According to PET-OMat-S (machine-learned potential), tetragonal Al2S3 (aluminium sulfide) (space group I4_1md) has a direction-averaged lattice contribution to the thermal conductivity at 300 K of 7.236 W/(m K), a κL (⊥ c, 300 K) of 7.128 W/(m K), a c-axis component of the lattice thermal conductivity tensor at 300 K of 7.451 W/(m K) and a mean phonon thermal conductivity κph at 300 K, excluding phonon-isotope scattering of 7.275 W/(m K).

According to PET-OMat-S (machine-learned potential), zinc-blende cadmium sulphide (+4.5% shear strain between [110] and [001]) has a direction-averaged lattice contribution to the thermal conductivity at 300 K of 16.18 W/(m K) and a mean phonon thermal conductivity κph at 300 K, excluding phonon-isotope scattering of 16.94 W/(m K). Experiment gives unstrained CdS (P63mc) a thermal conductivity of 20 W/(m K) (283 K, handbook value).

At the PET-OMat-S (machine-learned potential) level, ZnCdGe2As4 (space group I-4) shows a direction-averaged lattice contribution to the thermal conductivity at 300 K of 7.194 W/(m K), a κL (⊥ c, 300 K) of 7.329 W/(m K), a c-axis component of the lattice thermal conductivity tensor at 300 K of 6.925 W/(m K) and a mean phonon thermal conductivity κph at 300 K, excluding phonon-isotope scattering of 7.309 W/(m K).

According to PET-MAD-S 1.6 (machine-learned potential), rhombohedral Ga6AlAs7 (space group R3m) has a direction-averaged lattice contribution to the thermal conductivity at 300 K of 29.47 W/(m K), a κL (⊥ c, 300 K) of 32.53 W/(m K), a c-axis component of the lattice thermal conductivity tensor at 300 K of 23.34 W/(m K) and a mean phonon thermal conductivity κph at 300 K, excluding phonon-isotope scattering of 30.00 W/(m K).